## TlSe-type InTlTe2
PBEsol results
lowest optical phonon at the zone centre (negative if imaginary): 25.57 cm⁻¹
mean linear thermal expansion coefficient at 300 K: 28.13 10⁻⁶/K
thermal expansion coefficient across the c axis at 300 K: 34.36 10⁻⁶/K
thermal expansion coefficient along the c axis at 300 K: 15.67 10⁻⁶/K
mean Grüneisen parameter at 300 K: 1.718
heat capacity at constant pressure at 300 K: 102.40 J/(mol K)

## Cu4KSe4 (I4/m, #87), element: K
a learned potential, harmonic, at constant volume, on a structure that the potential relaxed and DFT didn't results
harmonic heat capacity at 298 K by a learned potential: 215.1 J/(mol K)

## InHgNi2 (Fm-3m, #225)
a learned potential, quasi-harmonic to first order, at constant pressure, on a structure that the potential relaxed and DFT didn't results
heat capacity at constant pressure at 300 K by a learned potential: 100.0 J/(mol K)

## WVCsO6 (P1, #1)
a learned potential, harmonic, at constant volume, on a structure that the potential relaxed and DFT didn't results
harmonic heat capacity at 298 K by a learned potential: 167.4 J/(mol K)

## L12 Pt3Ag (Pm-3m, #221)
PBEsol results
lowest optical phonon at the zone centre (negative if imaginary): 125.0 cm⁻¹
mean linear thermal expansion coefficient at 300 K: 9.346 10⁻⁶/K
mean Grüneisen parameter at 300 K: 2.522
heat capacity at constant pressure at 300 K: 100.76 J/(mol K)
entropy at 298.15 K: 157.28 J/(mol K)

## InNi2Y (Fm-3m, #225)
a learned potential, harmonic, at constant volume, on a structure that the potential relaxed and DFT didn't results
harmonic heat capacity at 298 K by a learned potential: 96.0 J/(mol K)

## RhLaSi3 (I4mm, #107)
PBEsol with the coupling to phonons results
Sommerfeld coefficient γ: 6.51 mJ/(mol K²)
experiment: Sommerfeld coefficient = 6.05 mJ/(mol K²) (BaNiSn3 type, heat capacity)

## alpha-Hf
PBEsol results
lowest optical phonon at the zone centre (negative if imaginary): 78.99 cm⁻¹
mean linear thermal expansion coefficient at 300 K: 6.550 10⁻⁶/K
mean Grüneisen parameter at 300 K: 1.172
heat capacity at constant pressure at 300 K: 25.18 J/(mol K)
entropy at 298.15 K: 44.83 J/(mol K)
experiment: linear thermal expansion coefficient = 5.9 10⁻⁶/K (polycrystal, 298 K, CRC Handbook value), Grüneisen parameter = 0.98, heat capacity = 25.5 J/(mol K) (298.15 K), standard entropy = 43.6 J/(mol K) (298 K)